First-principles data

[isotropic Eliashberg theory in r2SCAN] tetragonal ScTc2 [No. 139]: Tc (iso. Eliashberg, r2SCAN) = 0.0 K [observed: ScTc2 (P63/mmc): superconducting temperature = 10.9 K]